Computed values

r2SCAN run on SrCuSeF in No. 129 finished: volume = 18.1 Å³/atom; vs expt.: volume 18.25 Å³/atom (diffraction)